Computed values

Within DFT-r2SCAN, cubic ZrCuAuIn in F-43m is found to have an energy above hull of 88 meV/atom, a cohesive energy of 4.23 eV/atom, a states at Fermi level of 0.33 per eV per atom, an unenhanced Sommerfeld coefficient of 3.12 mJ/(mol K²), a density of 10.76 g/cm³ and a formation energy with spin-orbit coupling of -0.393 eV/atom.
Within PBEsol+DMFT, tetragonal Ti2Co in I4/mcm is found to have an electronic heat capacity coefficient γ of 11.091 mJ/(mol K²). As measured, Ti2Co (Fd-3m) has a Sommerfeld coefficient of 5.85 mJ/(mol K²) (by heat capacity, on a single crystal).
Fe-substituted Au4Al (8 of 16 Au sites) was studied in DFT-r2SCAN (remark: it fails the test of stability), where its volume change on forming from the elements equals 0.62 %, its heat of formation equals -0.1096 eV/atom and its energy above competing phases equals 0.0813 eV/atom.
Ni6Zn5In in Immm was studied in DFT-r2SCAN, where its energy above hull equals 38 meV/atom, its cohesive energy equals 3.35 eV/atom, its states at Fermi level equals 0.30 per eV per atom, its unenhanced Sommerfeld coefficient equals 8.5 mJ/(mol K²) and its density equals 9.02 g/cm³.
cubic Cu6ZnO8 in Fm-3m (-0.5% strain applied along the [111] axis) was studied in PBEsol+DMFT, where its electronic heat capacity coefficient γ equals 49.42 mJ/(mol K²).
monoclinic SrAu in P21/m was studied in DFT-r2SCAN, where its energy above hull equals 0.0 meV/atom, its cohesive energy equals 3.43 eV/atom, its states at Fermi level equals 0.49 per eV per atom, its unenhanced Sommerfeld coefficient equals 2.32 mJ/(mol K²), its density equals 8.03 g/cm³ and its formation energy with spin-orbit coupling equals -0.818 eV/atom.
orthorhombic Ba2CuAsP in Pmmn was studied in r²SCAN+rVV10, where its energy above hull equals 61 meV/atom, its cohesive energy equals 4.04 eV/atom, its states at Fermi level equals 0.32 per eV per atom, its unenhanced Sommerfeld coefficient equals 3.80 mJ/(mol K²) and its density equals 5.17 g/cm³.
Within DFT-r2SCAN, hexagonal CaNi2H6 in P6/mmm is found to have an energy above hull of 0.0 meV/atom, a cohesive energy of 3.15 eV/atom, a states at Fermi level of 0.20 per eV per atom, an unenhanced Sommerfeld coefficient of 4.14 mJ/(mol K²) and a density of 3.81 g/cm³.
Within DFT-PBEsol, 4H-SiC is found to have an entropy at 298.15 K of 17.192 J/(mol K). In the lab, SiC (phase not stated) shows a standard entropy of 16.61 J/(mol K) (298.15 K).
amorphous Al50B45Zr5 oxide was studied in r²SCAN+rVV10 (remark: a learned potential made the glass), where its vibrational entropy at 300 K equals 1.56 k_B per atom and its zero-point energy equals 108 meV/atom.
Within DFT-r2SCAN, orthorhombic HfIrZn2 in Pmmn is found to have an energy above hull of 80 meV/atom, a cohesive energy of 4.66 eV/atom, a states at Fermi level of 0.35 per eV per atom, an unenhanced Sommerfeld coefficient of 3.28 mJ/(mol K²), a density of 13.45 g/cm³ and a formation energy with spin-orbit coupling of -0.551 eV/atom.
Within DFT-r2SCAN, MoPt12Cu3 in P4/mmm is found to have an energy above hull of 22 meV/atom, a cohesive energy of 5.52 eV/atom, a states at Fermi level of 0.83 per eV per atom, an unenhanced Sommerfeld coefficient of 31.2 mJ/(mol K²), a density of 18.65 g/cm³ and a formation energy with spin-orbit coupling of -0.167 eV/atom.
Within DFT-r2SCAN, orthorhombic Mg2ZnAl in Pmmm is found to have an energy above hull of 66 meV/atom, a cohesive energy of 2.13 eV/atom, a states at Fermi level of 0.33 per eV per atom, an unenhanced Sommerfeld coefficient of 3.08 mJ/(mol K²) and a density of 3.22 g/cm³.
tetragonal ScNi2Ge2 in I4/mmm was studied in PBEsol+DMFT, where its electronic heat capacity coefficient γ equals 9.830 mJ/(mol K²).
Within r²SCAN+rVV10, amorphous Si0.83Li0.17O1.75 (remark: a learned potential made the glass) is found to have a vibrational entropy at 300 K of 1.72 k_B per atom and a zero-point energy of 101 meV/atom.
monoclinic BiMgO(PO4) in P21/c was studied in DFT-r2SCAN, where its isochoric heat capacity (50 K) equals 24.0 J/(mol K), its isochoric heat capacity (100 K) equals 59.2 J/(mol K), its isochoric heat capacity (200 K) equals 109.6 J/(mol K), its isochoric heat capacity (298 K) equals 139.2 J/(mol K), its isochoric heat capacity (600 K) equals 176.8 J/(mol K) and its isochoric heat capacity (1000 K) equals 190.4 J/(mol K).
orthorhombic Co5Ge3 in Cmmm ((010) in-plane biaxial strain of +1.2%) was studied in PBEsol+DMFT, where its electronic heat capacity coefficient γ equals 27.008 mJ/(mol K²).
monoclinic K3Gd(PO4)2 in P21/m was studied in DFT-r2SCAN, where its vibrational entropy (50 K) equals 25 J/(mol K), its vibrational entropy (100 K) equals 92 J/(mol K), its vibrational entropy (200 K) equals 213 J/(mol K), its vibrational entropy (298 K) equals 307 J/(mol K), its vibrational entropy (600 K) equals 505 J/(mol K) and its vibrational entropy (1000 K) equals 671 J/(mol K).
Within PBEsol+DMFT, A15 V3Pt in Pm-3n is found to have an electronic heat capacity coefficient γ of 21.840 mJ/(mol K²).
Within PET-OMAD-S (machine-learned potential), otavite (CdCO3) in R-3c is found to have a lowest optical phonon at the zone centre (negative if imaginary) of 89.44 cm⁻¹, a mean linear thermal expansion coefficient at 300 K of 10.21 10⁻⁶/K, a mean Grüneisen parameter at 300 K of 1.203, a heat capacity at constant pressure at 300 K of 82.25 J/(mol K) and an entropy at 298.15 K of 98.00 J/(mol K). Measurements on CdCO3 (R-3c) find a linear thermal expansion coefficient of -2.13 10⁻⁶/K (along a), a heat capacity of 82.39 J/(mol K) (G0_2 (calcite type), 298.15 K) and a standard entropy of 25.2 cal/(mol K) (298 K).
Within PBEsol+DMFT, the orthorhombic HfNiP (010) surface in Pnma (thickness t = 7.3 Å) is found to have an electronic heat capacity coefficient γ of 7.329 mJ/(mol K²).
La3Fe2Ge7 in Cmmm was studied in DFT-r2SCAN, where its energy above hull equals 62 meV/atom, its cohesive energy equals 4.55 eV/atom, its states at Fermi level equals 0.50 per eV per atom, its unenhanced Sommerfeld coefficient equals 14.2 mJ/(mol K²) and its density equals 6.94 g/cm³.
monoclinic Cu2ZnSiSe3S in Cm was studied in DFT-r2SCAN, where its vibrational entropy (50 K) equals 32.8 J/(mol K), its vibrational entropy (100 K) equals 93.6 J/(mol K), its vibrational entropy (200 K) equals 194.4 J/(mol K), its vibrational entropy (298 K) equals 264.8 J/(mol K), its vibrational entropy (600 K) equals 397.6 J/(mol K) and its vibrational entropy (1000 K) equals 498.4 J/(mol K).
Within DFT-r2SCAN, orthorhombic Y2Al2SnSi in Amm2 is found to have an energy above hull of 49 meV/atom, a cohesive energy of 4.48 eV/atom, a states at Fermi level of 0.28 per eV per atom, an unenhanced Sommerfeld coefficient of 3.90 mJ/(mol K²), a density of 4.85 g/cm³ and a formation energy with spin-orbit coupling of -0.591 eV/atom.